Calculated properties

Within r2SCAN, harmonic, Na7Lu8CuS16 (Cm) (element: Cu) is found to have a ratio of the lowest phonon gap's upper edge to its lower (1 if there is no gap) by r2SCAN of 1, a zero-point energy by r2SCAN of 34.1 meV per atom, a vibrational entropy at 298 K by r2SCAN of 1014 J/(mol K), a mean frequency of Cu's vibrations by r2SCAN of 110 cm⁻¹, a mean force constant of Cu by r2SCAN of 56 N/m and a root-mean-square displacement of Cu along one axis at 0 K by r2SCAN of 0.0532 Å.

Within r2SCAN, harmonic, ordered Rb0.25Na0.75MgF3 (R3, No. 146) is found to have a ratio of the lowest phonon gap's upper edge to its lower (1 if there is no gap) by r2SCAN of 1, a zero-point energy by r2SCAN of 49.4 meV per atom and a vibrational entropy at 298 K by r2SCAN of 123.0 J/(mol K).

ZnTi2Se4 (Fd-3m) (double counting: fixed, kelvin: 600) was studied in PBEsol+DMFT at 600 K with a fixed double counting, where its magnetic ions' share of the states at the poorer edge of the gap by DMFT, taken as 0 if there is no gap or a wide band sets it equals 0.0 % and its electronic heat capacity coefficient by DMFT equals 36.4 mJ/(mol K²).

Within GGA-PBEsol, xenotime YPO4 (I41/amd) is found to have an entropy at 298.15 K of 93.60 J/(mol K). In experiments on YPO4 (I41/amd), the standard entropy is 93.84 J/(mol K) (298.15 K, experimental value quoted from Gavrichev et al. 2010).

Within GGA-PBEsol, bcc Nb (P = 6 GPa) is found to have a mean linear thermal expansion coefficient at 300 K of 6.380 10⁻⁶/K, a mean Grüneisen parameter at 300 K of 1.613, a heat capacity at constant pressure at 300 K of 24.88 J/(mol K) and an entropy at 298.15 K of 34.29 J/(mol K). In the lab, Nb (Im-3m) at ambient pressure shows a heat capacity of 24.8 J/(mol K) (293 K). In the lab, Nb (bcc, Im-3m) at ambient pressure shows a linear thermal expansion coefficient of 7.07 10⁻⁶/K, a Grüneisen parameter of 1.6 and a standard entropy of 36.46 J/(mol K) (298 K).

RbB6 (Pm-3m, No. 221) was studied in PBEsol, quasi-harmonic to first order, at constant pressure, where its heat capacity at constant pressure at 300 K by PBEsol equals 107.8 J/(mol K).

KCdI3 (Cmcm, No. 63) (temperature: 300) was studied in PET-OMAD, anharmonic (SCPH), at 300 K (on a structure that the potential relaxed and DFT didn't), where its volume at 300 K by SCPH in a learned potential equals 37.04 Å³ per atom and its vibrational entropy at 300 K by SCPH in a learned potential equals 267.5 J/(mol K).

TiMoC2 (P63/mmc) was studied in PBEsol, quasi-harmonic to first order, at constant pressure, where its heat capacity at constant pressure at 300 K by PBEsol equals 68.8 J/(mol K).

Within GGA-PBEsol, L12 TaIr3 (Pm-3m) is found to have a mean linear thermal expansion coefficient at 300 K of 5.785 10⁻⁶/K, a mean Grüneisen parameter at 300 K of 2.283, a heat capacity at constant pressure at 300 K of 97.60 J/(mol K) and an entropy at 298.15 K of 137.36 J/(mol K).

zinc-blende ZnTe was studied in GGA-PBEsol, where its mean linear thermal expansion coefficient at 300 K equals 8.160 10⁻⁶/K, its mean Grüneisen parameter at 300 K equals 0.869, its heat capacity at constant pressure at 300 K equals 48.36 J/(mol K) and its entropy at 298.15 K equals 81.76 J/(mol K). Experiment gives it a linear thermal expansion coefficient of 8.19 10⁻⁶/K (sphalerite, 300 K), a Grüneisen parameter of 0.07 (zincblende, low-temperature limit, from thermal expansion), a heat capacity of 51 J/(mol K) (cubic, 300 K) and a standard entropy of 77.8 J/(mol K) (zincblende, 298 K).

Within PET-OMAD-S (machine-learned potential), NaInS2 (R-3m, No. 166) is found to have a lowest optical phonon at the zone centre (negative if imaginary) of 121.2 cm⁻¹, a mean linear thermal expansion coefficient at 300 K of 21.22 10⁻⁶/K, a thermal expansion coefficient across the c axis at 300 K of 18.96 10⁻⁶/K, a thermal expansion coefficient along the c axis at 300 K of 25.73 10⁻⁶/K, a mean Grüneisen parameter at 300 K of 1.588 and a heat capacity at constant pressure at 300 K of 96.32 J/(mol K).

Cu2Se (P43212, No. 96) was studied in a learned potential, quasi-harmonic to first order, at constant pressure, on a structure that the potential relaxed and DFT didn't, where its heat capacity at constant pressure at 300 K by a learned potential equals 75.3 J/(mol K). When Cu2Se (phase not stated) is measured, the heat capacity is 88.7 J/(mol K) (298 K).

Within PET-OMAD-S (machine-learned potential), α-KHF2 (I4/mcm) is found to have an entropy at 298.15 K of 105.32 J/(mol K). Experimentally, it has a standard entropy of 104.3 J/(mol K) (298.15 K, evaluated compilation).

Within GGA-PBEsol, B3 AlAs is found to have a mean linear thermal expansion coefficient at 300 K of 3.891 10⁻⁶/K, a mean Grüneisen parameter at 300 K of 0.529, a heat capacity at constant pressure at 300 K of 44.22 J/(mol K) and an entropy at 298.15 K of 55.32 J/(mol K). When it is measured, the linear thermal expansion coefficient is 5.2 10⁻⁶/K (300 K), the Grüneisen parameter is 0.66 (high-temperature value, thermal expansion), the heat capacity is 45.8 J/(mol K) (300 K) and the standard entropy is 60.25 J/(mol K) (298.15 K).

Within PET-OMAD-S (machine-learned potential), MgZnS2 (P-4m2) is found to have a mean linear thermal expansion coefficient at 300 K of 4.995 10⁻⁶/K, a mean Grüneisen parameter at 300 K of 0.550, a heat capacity at constant pressure at 300 K of 89.24 J/(mol K) and an entropy at 298.15 K of 112.56 J/(mol K).

B2 NiAl (Pm-3m, No. 221) was studied in LDA, where its mean linear thermal expansion coefficient at 300 K equals 11.48 10⁻⁶/K, its mean Grüneisen parameter at 300 K equals 1.969, its heat capacity at constant pressure at 300 K equals 45.66 J/(mol K) and its entropy at 298.15 K equals 50.54 J/(mol K). Experiment gives NiAl (Pm-3m) a linear thermal expansion coefficient of 13.5 10⁻⁶/K (polycrystal, 293 to 473 K, push-rod dilatometry), a heat capacity of 45.9 J/(mol K) (300 K) and a standard entropy of 54.1 J/(mol K) (cubic, 298 K).

rock-salt PbTe (Fm-3m, No. 225) was studied in GGA-PBEsol, where its mean linear thermal expansion coefficient at 300 K equals 18.87 10⁻⁶/K, its mean Grüneisen parameter at 300 K equals 2.069, its heat capacity at constant pressure at 300 K equals 51.10 J/(mol K) and its entropy at 298.15 K equals 109.24 J/(mol K). As measured, it has a linear thermal expansion coefficient of 19.8 10⁻⁶/K (cubic, 300 K), a Grüneisen parameter of 2.03 (rocksalt, X-ray diffraction), a heat capacity of 50.5 J/(mol K) (298 K) and a standard entropy of 27.6 cal/(mol K) (single crystal, 298 K).

Within a learned potential, harmonic, on a structure that the potential relaxed and DFT didn't, Rh2BH (P63/mmc) is found to have a ratio of the lowest phonon gap's upper edge to its lower (1 if there is no gap) by a learned potential of 1.42, a zero-point energy by a learned potential of 65.8 meV per atom and a vibrational entropy at 298 K by a learned potential of 81.6 J/(mol K).

YScInN3 (P3m1) was studied in PET-OMAD-S (machine-learned potential), where its entropy at 298.15 K equals 125.10 J/(mol K).

BeZnS2 (R3m) was studied in GGA-PBEsol, where its entropy at 298.15 K equals 88.44 J/(mol K).

Within a learned potential, harmonic, on a structure that the potential relaxed and DFT didn't, KCuHg2S3 (Cc, No. 9) (element: K) is found to have a ratio of the lowest phonon gap's upper edge to its lower (1 if there is no gap) by a learned potential of 1.07, a zero-point energy by a learned potential of 28.5 meV per atom, a vibrational entropy at 298 K by a learned potential of 285.6 J/(mol K), a mean frequency of K's vibrations by a learned potential of 114 cm⁻¹ and a root-mean-square displacement of K along one axis at 298 K by a learned potential of 0.155 Å.

Sc2Cr3O12 (P213, No. 198) was studied in r2SCAN, harmonic, at constant volume, where its harmonic heat capacity at 298 K by r2SCAN equals 304 J/(mol K).

CsNd2CuSe4 (Cmcm, No. 63) was studied in PBEsol, harmonic, where its vibrational entropy at 298 K by PBEsol equals 340.0 J/(mol K), its lowest phonon among the waves that double the cell (negative if imaginary) by PBEsol equals 20 cm⁻¹, its highest phonon at Γ without the LO shift by PBEsol equals 201 cm⁻¹, its mean phonon frequency by PBEsol equals 115 cm⁻¹, its zero-point energy by PBEsol equals 21.4 meV per atom and its ratio of the lowest phonon gap's upper edge to its lower (1 if there is no gap) by PBEsol equals 1.

NbVFe2Sb2 (P-4m2, No. 115) was studied in GGA-PBEsol, where its mean linear thermal expansion coefficient at 300 K equals 7.050 10⁻⁶/K, its mean Grüneisen parameter at 300 K equals 1.656, its heat capacity at constant pressure at 300 K equals 137.64 J/(mol K) and its entropy at 298.15 K equals 164.76 J/(mol K).